Compound & Symmetry & Case & Functional & Remark & Result & lab value \\
\hline
hexagonal Sc2Ge & P6_3/mmc & - & PET-OMAD-S (machine-learned potential) & - & G_VRH 43.40 GPa; aggregate Young's modulus Y (VRH) 110.2 GPa; elastic modulus C11 135.7 GPa; elastic modulus C12 78.31 GPa; elastic modulus C13 31.52 GPa; elastic modulus C33 164.1 GPa & - \\
ZrIn & P4/nmm & on the lattice of ZrAg & LDA & - & D(E) averaged from about 0.2 eV below to about 0.2 eV above EF 1.126 states/eV per atom; Fermi-surface average of vF 3.175 10⁵ m/s & - \\
tetragonal Rh2IrTa & P4/mmm & - & PET-OMAD-S (machine-learned potential) & - & mean atomic volume 14 A^3/atom & - \\
trigonal Ba6Ge & P-31m & - & r2SCAN & - & density 3.42 g/cm³; cohesive energy 2.48 eV atom⁻¹; DOS(EF) 1.19 per eV per atom & - \\
CoRhAl3 & P3m1 & - & PBEsol & - & mean atomic volume 14 A^3/atom & - \\
purple plague (AuAl2) & Fm-3m & - & EAM (force field) & without LO-TO splitting & highest-frequency Γ mode without LO–TO splitting 191 cm⁻¹ & - \\
cadmium iron oxide spinel ferrite & - & - & r²SCAN+U & - & ΔEf -1.6 eV atom⁻¹ & formation enthalpy = -1065 kJ/mol (298 K) \\
hexagonal GaAuSeTe & P-6m2 & - & PBE+D3(BJ) & - & mean atomic volume 28 A^3/atom & - \\
body-centered cubic tantalum metal & - & - & PBE & - & mean atomic volume 18 A^3/atom & volume = 18.06 Å³/atom (diffraction) \\
trigonal In3AsSe3 & P3m1 & - & r²SCAN+rVV10 & - & ΔEf -0.5 eV atom⁻¹ & - \\
fcc elemental silver & - & shear strain of +3% between the [110] and [001] directions & EAM (force field) & - & strain energy 2.732 meV atom⁻¹; shear stress σs 1.706 GPa & - \\
w-boron nitride & P6_3mc & - & PBEsol & - & direction-averaged hole mass mh (harmonic mean) 0.692 m_e; G_VRH 388.9 GPa; aggregate Young's modulus Y (VRH) 873.1 GPa; elastic modulus C11 948.8 GPa; elastic modulus C12 139.3 GPa & BN (cubic, F-43m): shear modulus = 409 GPa; BN (hexagonal, P63/mmc): Young's modulus = 85.22 GPa (ceramic, 297 K, hot-pressed, 97% BN, parallel to molding pressure) \\
rhombohedral BiRbTeS & R3m & - & r²SCAN, static, by perturbation theory & - & static powder d_eff 36.81 pm/V; largest zero-frequency second-harmonic coefficient d for co-polarized fields 53.77 pm/V & - \\
rock-salt NaCl & Fm-3m & - & PBEsol & - & compression modulus 27 GPa & bulk modulus = 24 GPa (300 K) \\
orthorhombic TaNSe & Pmmn & - & r²SCAN+rVV10 & - & density 8.15 g/cm³; cohesive energy 6.37 eV atom⁻¹ & - \\
monoclinic Sb4SeSTe4 & Pm & two-dimensional (2D) nanosheet, number of layers: 2 & LDA & - & cleavage energy Ecl 0.3 J m⁻² & - \\
rhombohedral CoMg3O4 & R-3m & - & r²SCAN+U & - & density 4.33 g/cm³; formation energy with respect to competing phases 6 meV atom⁻¹ & - \\
VWSi4 & P4/mmm & - & PET-OMAD-S (machine-learned potential) & - & ΔEf -0.5 eV atom⁻¹ & - \\
hexagonal lanthanum scandium oxide (LaScO3) & P-6m2 & in the unit cell of LaLuO3 & PBEsol & - & mean nearest-neighbour distance 2.268 angstrom; average Sc-site bond length (6 nearest neighbors) 2.224 angstrom & - \\
ferroelectric LN & - & - & r²SCAN+D4 & - & density 4.68 g/cm³; formation energy with respect to competing phases -27 meV atom⁻¹ & density = 4.64 g/cm³ (trigonal, X-ray density) \\
Fe3Al & Pm-3n & - & PBE & - & density 6.67 g/cm³; formation energy with respect to competing phases 51 meV atom⁻¹; cohesive energy 4.68 eV atom⁻¹; DOS(EF) 0.53 per eV per atom & Fe3Al (DO3, Fm-3m): density = 6720 kg/m³ (nominal Fe3Al, alloy listed with about 2.5 wt% Cr and 1 wt% Nb) \\
antiperovskite InNi3N & - & - & PET-OMAD & - & isochore slope dP/dT at 300 K computed with a machine-learned force field 6.45 MPa/K & - \\
orthorhombic Ge7SiAs8Se8 & Fdd2 & gap: HSE06, wavelength: 589, thickness: 500 & r²SCAN+rVV10 with independent particles and HSE06's gap, where absorption reaches 1 per μm & by direct transitions alone, 0.15 eV above the indirect gap & absorption onset (α = 1 μm⁻¹) 2.45 eV & - \\
orthorhombic caesium peroxide (CsO) & Immm & -1.2% (001) biaxial strain & PBEsol & - & frequency of the lowest Γ-point optical mode (negative values denote imaginary frequencies) 72.54 cm⁻¹ & - \\